[r2SCAN+rVV10] gold(I) chloride [I41/amd]: calculated bandgap energy = 1.7 eV
[HSE06] CeLaBr6 [P-6]: calculated bandgap energy = 4.3 eV
[r2SCAN] Ca2MgPt2 [Immm]: calculated bandgap energy = 0.0 eV
[HSE06] Sr3Cs2I8 [C2/m]: calculated bandgap energy = 5.0 eV
[HSE06] AgLuO2 [P63/mmc]: calculated bandgap energy = 3.7 eV
[PBEsol] Al5CuRu4 [P4/mmm]: calculated bandgap energy = 0.0 eV
[r2SCAN] Mg3Sr4, (110) thin film, thickness: approx. 9 Å: calculated bandgap energy = 0.0 eV
[HSE06] Ca2IrPtN [P4/mmm]: calculated bandgap energy = 0.0 eV
[HSE06] CdBa4Te5 [I4/mmm]: calculated bandgap energy = 1.3 eV
[HSE06] BC9N2Br2Cl5F2 [P-1]: calculated bandgap energy = 2.1 eV
[HSE06] Zr2SiGeO8 [I-4m2]: calculated bandgap energy = 6.5 eV
[HSE06@PBE] scheelite-type calcium molybdate [I41/a], biaxially strained by -1% in the (001) plane: calculated bandgap energy = 5.2 eV [expt.: unstrained CaMoO4 (I41/a): band gap 3.87 eV (powder, optical band gap)]
[HSE06] IrTiO4 [Cmmm]: calculated bandgap energy = 0.0 eV
[r2SCAN+rVV10] Zn6Pd3Ta2Zr [Imm2]: calculated bandgap energy = 0.0 eV
[HSE06] TaNbSn [I4mm], (100) surface, 5.3 Å film: calculated bandgap energy = 0.0 eV
[r2SCAN] Al2AuMg3Y3 [P-62m]: calculated bandgap energy = 0.0 eV
[HSE06] BiInScO2 [I4mm], biaxially strained by -1.2% in the (001) plane: calculated bandgap energy = 0.0 eV
[HSE06] C4H6AgN3 [Pna21]: calculated bandgap energy = 4.9 eV
[HSE06] MgCdSTe [R3m]: calculated bandgap energy = 1.2 eV
[OFR2] Fe2AlB2 [Cmmm]: calculated bandgap energy = 0.0 eV [expt.: band gap 0 eV (metallic, no gap)]
[HSE06] Sr2Sc2O5 [C2/m]: calculated bandgap energy = 5.3 eV
[HSE06] CrAcOTe2 [C2/m]: calculated bandgap energy = 0.0 eV
[r2SCAN+rVV10] MgCs2Br4 [P21/m]: calculated bandgap energy = 4.8 eV
[HSE06] AuCs2As [Cmcm]: calculated bandgap energy = 1.5 eV
[HSE06] PdCaTe [F-43m]: calculated bandgap energy = 0.8 eV
[PBEsol] Sn2Ge4Se2TeS3 [Cm]: calculated bandgap energy = 0.0 eV
[HSE06] Bi2NiO4 [P21/c]: calculated bandgap energy = 3.1 eV
[r2SCAN+rVV10] InBiS [C2/m]: calculated bandgap energy = 0.7 eV
[r2SCANh] InNa2SbIBr5 [P1]: calculated bandgap energy = 2.4 eV
[r2SCAN] MoLu2O5 [C2/m]: calculated bandgap energy = 0.4 eV
[HSE06] La2PdCuO6, (11-20) film, about 8 Å thick (remark: doubtful): calculated bandgap energy = 0.7 eV
[HSE06] K2TeO4 [I4/mmm] (remark: doubtful: two programs disagree under PBEsol): calculated bandgap energy = 3.1 eV